DFT results

[PBEsol] Li1 O1 Rb1 [P4/nmm, tetragonal] (remark: doubtful): CBM effective mass = 0.40 mₑ
[r²SCAN] purple plague (AuAl2) [Fm-3m, cubic], at p = 2.5 GPa: electrical resistivity at 300 K = 5.7 μΩ cm [experiment: AuAl2 (Fm-3m) at ambient pressure: resistivity 8 μΩ cm (295 K, quoted from Jan et al.)]
[RPBE] B2 YAu: V/N = 24.1 A^3/atom [experiment: volume 22.54 Å³/atom (diffraction)]
[PBE] Cu3 K1 S2 [R-3m, rhombohedral]: crystal density = 3.13 g/cm³, formation energy with respect to competing phases = 12 meV/atom, cohesive energy per atom = 3.44 eV atom⁻¹ [experiment: Cu3 K1 S2 (CsAg3S2 type, C2/m): density 4.46 g/cm³ (X-ray density, X-ray diffraction)]